{"compound": "Na₃Tl₃FeBr₈", "space_group": "C2/m, monoclinic", "method": "r2SCAN+U+rVV10", "electron density of states mass [m_e]": 11, "effective density of conduction states at 300 K [per cm³]": 8.9e+20, "distance to the next conduction band of its spin [eV]": 0.12, "hole mass [m_e]": 1.2, "hole density of states mass [m_e]": 1.4, "effective density of valence states at 300 K [per cm³]": 4.4e+19}
{"compound": "K₂TlAsCl₆", "space_group": "R3, rhombohedral", "method": "r2SCAN+rVV10 shifted to the HSE06 gap", "refractive index at 589 nm (across c)": 2.12, "refractive index at 589 nm (along c)": 2.10}
{"compound": "TlCaI₃", "space_group": "Cmcm, orthorhombic", "method": "r2SCAN+rVV10", "mean Bader basin volume (Tl) [Å³]": 32.4, "mean Bader basin volume (Ca) [Å³]": 14.5, "mean Bader basin volume (I) [Å³]": 49.2}
{"compound": "HfGa₂F₈", "space_group": "C2/m, monoclinic", "method": "PET-MAD-S 1.6 (machine-learned potential)", "volume [Å³/atom]": 13.9}
{"compound": "body-centered tetragonal indium", "method": "TM", "density of states within about 0.2 eV of the Fermi level [states/eV per atom]": 0.406, "mean Fermi velocity [10⁵ m/s]": 16.22}
{"compound": "ZnAlCrS₄", "space_group": "Imma, orthorhombic", "method": "HSE06", "calculated band gap [eV]": 2.61}
{"compound": "K₂ThTeO₆", "space_group": "Fm3̄m, cubic", "method": "r²SCAN", "rms displacement along one axis at 298 K (K) [Å]": 0.109, "rms displacement along one axis at 298 K (Th) [Å]": 0.055, "rms displacement along one axis at 298 K (Te) [Å]": 0.051, "rms displacement along one axis at 298 K (O) [Å]": 0.098}
{"compound": "cubic barium titanate", "system": "free carriers (electrons)", "method": "r2SCAN + spin-orbit coupling", "highest power factor over relaxation time (300 K) [×10¹⁰ W/(m K² s)]": 28, "highest power factor over relaxation time (600 K) [×10¹⁰ W/(m K² s)]": 70, "highest power factor over relaxation time (900 K) [×10¹⁰ W/(m K² s)]": 110}
{"compound": "interface of KNbO₃ with Sr₀.₅Pb₀.₅HfO₃ on Sr₀.₅Pb₀.₅HfO₃(001)", "method": "a dielectric-dependent hybrid + spin-orbit coupling", "hole barrier from the first layer into the second [eV]": -0.467, "calculated first layer's gap [eV]": 2.697, "calculated second layer's gap [eV]": 4.271}
{"compound": "BaVO₃Cl", "space_group": "Pnma, orthorhombic", "system": "Se_Cl defect, 1 out of 8", "method": "PBEsol", "calculated gap between filled and empty levels [eV]": 0.470}
{"compound": "Rb₂AsI₅", "space_group": "I4mm, tetragonal", "method": "PBEsol", "mean electron mass [m_e]": 0.51}
{"compound": "CaGaN", "space_group": "P4/mmm, tetragonal", "experimental value": "CaGaN (P4/nmm): volume 16.05 Å³/atom (diffraction)", "method": "PET-MAD-S 1.6 (machine-learned potential)", "volume [Å³/atom]": 16.2}
{"compound": "ScRhF₆", "space_group": "R3̄, rhombohedral", "system": "Rhᵢ defect, in the growth limit that most favours this defect", "method": "r2SCAN with HSE06 band edges", "formation energy with Fermi level in mid gap [eV]": 3.34}
{"compound": "Fr2LaInCl6", "space_group": "Fm-3m", "method": "r2SCAN+rVV10", "electrons per atom (filled shells, Cl 3p)": 5.5, "band centre from the valence band top (filled shells, Cl 3p) [eV]": -3.19}
{"compound": "MgAl2", "space_group": "P63/mmc", "method": "r²SCAN", "net moment [μB/atom]": 0.00}
{"compound": "Ta₃CSe₃", "space_group": "R3̄, rhombohedral", "method": "HSE06+D3(BJ)", "calculated band gap [eV]": 0.00}